PBE0 gives CaNdNiTaO6 (Pc) a formation energy of -2.95 eV atom⁻¹.

r2SCAN+rVV10 predicts that Cs3Tl2NpBr9 (P-3m1) has a formation energy of -1.61 eV atom⁻¹.

r2SCAN+rVV10 gives RbHg2Br5 (P21/m) a formation energy of -0.91 eV atom⁻¹.

DFT-LDA gives Cu2CoHfSe4 (I-42m) (remark: doubtful: it includes the strain energy of another functional's geometry) a formation energy of -0.25 eV atom⁻¹.

r2SCAN+U predicts that Rb5UO5 (C2/m) has a formation energy of -2.16 eV atom⁻¹.

DFT (PBEsol) gives Ti3NbN2 (Imm2) a formation energy of -1.33 eV atom⁻¹.

r2SCAN+U predicts that Cs2AcPu3O12 (C2/m) has a formation energy of -2.71 eV atom⁻¹.

DFT (r2SCAN) gives NbCuAl (I4mm) a formation energy of -0.26 eV atom⁻¹.

r2SCAN+rVV10 predicts that KTl2IrCl8 (P2/m) has a formation energy of -1.11 eV atom⁻¹.

rVV10 predicts that WTlOIBr3 (Cm) has a formation energy of -1.14 eV atom⁻¹.

r2SCAN+rVV10 gives Cs2Bi2US6 (C2/m) a formation energy of -1.18 eV atom⁻¹.

DFT (r2SCAN) gives Nb4AsP3 (Cm) a formation energy of -1.03 eV atom⁻¹.

DFT (r2SCAN) predicts that Ca4RhGa3 (Pmm2) has a formation energy of -0.54 eV atom⁻¹.

r2SCAN+rVV10 gives Rb2SnSe2S (P-1) a formation energy of -1.08 eV atom⁻¹.

r2SCAN+rVV10 predicts that HfRuTe (F-43m) has a formation energy of -0.72 eV atom⁻¹.

r2SCAN+U predicts that Co3O2F4 (P-1) has a formation energy of -1.82 eV atom⁻¹.

hybrid DFT (HSE06) predicts that ScP (P63/mmc) (remark: doubtful: it includes the strain energy of another functional's geometry) has a formation energy of -1.66 eV atom⁻¹. Experimentally, ScP (Fm-3m) has a formation enthalpy of -343 kJ/mol, or -1.78 eV/atom (298 K, Knudsen effusion at 1767-2209 K).

r2SCAN+U gives KMnFeO4 (P21/m) a formation energy of -1.87 eV atom⁻¹.

DFT (r2SCAN) gives Sr2AlNbO6 (I4/m) (remark: doubtful) a formation energy of -3.30 eV atom⁻¹.

DFT (PBEsol) gives Hg3S2Te (P63mc) a formation energy of -0.12 eV atom⁻¹.

DFT (r2SCAN) predicts that Ba2MgAg3Al4 (P-4m2) has a formation energy of -0.18 eV atom⁻¹.

DFT (PBEsol) gives Au3Ag4Cu2Bi3 (P3m1) a formation energy of 0.22 eV atom⁻¹.

DFT (r2SCAN) predicts that RbAg3Al2 (Cmcm) has a formation energy of -0.10 eV atom⁻¹.

r2SCAN+rVV10 predicts that half-Heusler HfCoBi has a formation energy of -0.34 eV atom⁻¹.

vdW-DF2 gives CaCu (R-3m) a formation energy of -0.23 eV atom⁻¹.

r2SCAN+rVV10 predicts that C8H4CuN2O4 (Pnma) has a formation energy of -0.26 eV atom⁻¹.

rSCAN predicts that Ruddlesden-Popper Sr2HfO4 (I4/mmm) has a formation energy of -3.53 eV atom⁻¹.

hybrid DFT (HSE06) gives K2Au2SnS4 (P-1) a formation energy of -0.76 eV atom⁻¹.

r2SCAN+rVV10 gives CsRbKBi (F-43m) a formation energy of -0.54 eV atom⁻¹.

SevenNet-l3i5 (machine-learned potential) gives PtAg3Zn4 (P4/mmm) a formation energy of -0.19 eV atom⁻¹.

HSE06+D3(BJ) gives C26H12Cl4GaTe14 (P21/m) (remark: doubtful: it includes the strain energy of another functional's geometry) a formation energy of 0.29 eV atom⁻¹.

DFT (r2SCAN) gives YN (P63/mmc) a formation energy of -1.60 eV atom⁻¹. In experiments on YN (fcc, Fm-3m), the formation enthalpy is -71.5 kcal/mol (298 K).